GdCu2Si2 (I4/mmm, 10 atoms per cell, diffraction) by measurement -> volume of the conventional unit cell 153.7 Å³, or 15.37 Å³ per atom
YPd2Pb (Fm-3m, 16 atoms per cell, powder X-ray diffraction) by measurement -> volume of the conventional unit cell 306.2 Å³, or 19.14 Å³ per atom
Rb3Cu2Bi5S10 (Pnnm, Z = 2, diffraction) by measurement -> volume of the conventional unit cell 1056 Å³, or 26.41 Å³ per atom
NdPt5 (P6/mmm, Z = 1, diffraction) by measurement -> volume of the conventional unit cell 108.7 Å³, or 18.12 Å³ per atom
RhTe2 (pyrite, Pa-3, Z = 4, low-temperature form) by measurement -> volume of the conventional unit cell 267.2 Å³, or 22.27 Å³ per atom
SrTb2O4 (CaFe2O4-type orthorhombic, Pnma, Z = 4, 300 K, Pnam setting, X-ray powder diffraction) by measurement -> volume of the conventional unit cell 418.1 Å³, or 14.93 Å³ per atom
CdEr (CsCl type, Pm-3m, 2 atoms per cell, 298 K) by measurement -> volume of the conventional unit cell 50.04 Å³, or 25.02 Å³ per atom
Sm3Ni6Ga2 (Im-3m, 44 atoms per cell) by measurement -> volume of the conventional unit cell 723.7 Å³, or 16.45 Å³ per atom
K2Na2Gd4Nb2O13 (C2/c, 92 atoms per cell, 294 K, diffraction) by measurement -> volume of the conventional unit cell 1356 Å³, or 14.74 Å³ per atom
TlTe3Mo3 (P63/m, 14 atoms per cell, diffraction) by measurement -> volume of the conventional unit cell 352.8 Å³, or 25.20 Å³ per atom
Tb4Sb3 (I-43d, Z = 4, diffraction) by measurement -> volume of the conventional unit cell 768.3 Å³, or 27.44 Å³ per atom
BH5C6O2F2 (P21/c, Z = 4, 100 K, diffraction) by measurement -> volume of the conventional unit cell 652.7 Å³, or 10.20 Å³ per atom
LiTaO3 (R3c, hexagonal axes, 30 atoms per cell, 293 K, diffraction) by measurement -> volume of the conventional unit cell 317.1 Å³, or 10.57 Å³ per atom
H7C6NO2 (R-3, hexagonal axes, 288 atoms per cell, 90 K, diffraction) by measurement -> volume of the conventional unit cell 2820 Å³, or 9.79 Å³ per atom
KGaSe2O6 (Pnma, Z = 4, 173 K, diffraction) by measurement -> volume of the conventional unit cell 581.1 Å³, or 14.53 Å³ per atom
Ta2GaC (P63/mmc, Z = 2, cell quoted from ICSD 617926) by measurement -> volume of the conventional unit cell 113.2 Å³, or 14.15 Å³ per atom
V2S2O11 (P21/c, Z = 4, diffraction) by measurement -> volume of the conventional unit cell 808.2 Å³, or 13.47 Å³ per atom
Tl (hcp, P63/mmc, 2 atoms per cell, form stable below 230 C) by measurement -> volume of the conventional unit cell 56.84 Å³, or 28.42 Å³ per atom
GaS (2H hexagonal (beta), P63/mmc, 8 atoms per cell, X-ray diffraction) by measurement -> volume of the conventional unit cell 172.8 Å³, or 21.59 Å³ per atom
Th3Ge2 (Th3Si2 type, P4/mbm, 10 atoms per cell) by measurement -> volume of the conventional unit cell 265.1 Å³, or 26.51 Å³ per atom
BaGd2ZnO5 (Pnma, 36 atoms per cell, powder X-ray Rietveld refinement) by measurement -> volume of the conventional unit cell 516.3 Å³, or 14.34 Å³ per atom
GdCo2 (Fd-3m, 24 atoms per cell, degassed in ultrahigh vacuum at about 950 C) by measurement -> volume of the conventional unit cell 380.3 Å³, or 15.85 Å³ per atom
CaTiF5 (C2/c, 28 atoms per cell, 293 K, diffraction) by measurement -> volume of the conventional unit cell 418.3 Å³, or 14.94 Å³ per atom
C3H2 (P-1, 70 atoms per cell, 173 K, diffraction) by measurement -> volume of the conventional unit cell 683.5 Å³, or 9.76 Å³ per atom
C4H7O2N3 (P21/c, Z = 4, 90 K, diffraction) by measurement -> volume of the conventional unit cell 560.5 Å³, or 8.76 Å³ per atom
FeAl2O4 (Fd-3m, Z = 8, polycrystal, X-ray diffraction) by measurement -> volume of the conventional unit cell 540.5 Å³, or 9.65 Å³ per atom
C3H3O2N4I (P-1, Z = 2, 150 K, diffraction) by measurement -> volume of the conventional unit cell 339.9 Å³, or 13.07 Å³ per atom
CdI2 (P-3m1, Z = 1) by measurement -> volume of the conventional unit cell 106 Å³, or 35.33 Å³ per atom
ZnNi3N (Pm-3m, Z = 1, 298 K, powder X-ray diffraction) by measurement -> volume of the conventional unit cell 53.36 Å³, or 10.67 Å³ per atom
TlGaSe2 (I4/mcm, 16 atoms per cell, diffraction) by measurement -> volume of the conventional unit cell 416.1 Å³, or 26.01 Å³ per atom
Gd2Zr2O7 (Fd-3m, Z = 8, polycrystal, 99% dense, X-ray diffraction) by measurement -> volume of the conventional unit cell 1168 Å³, or 13.27 Å³ per atom
RhSn2 (high-temperature form, CuAl2 type (C16), I4/mcm, 12 atoms per cell, X-ray diffraction) by measurement -> volume of the conventional unit cell 232.5 Å³, or 19.37 Å³ per atom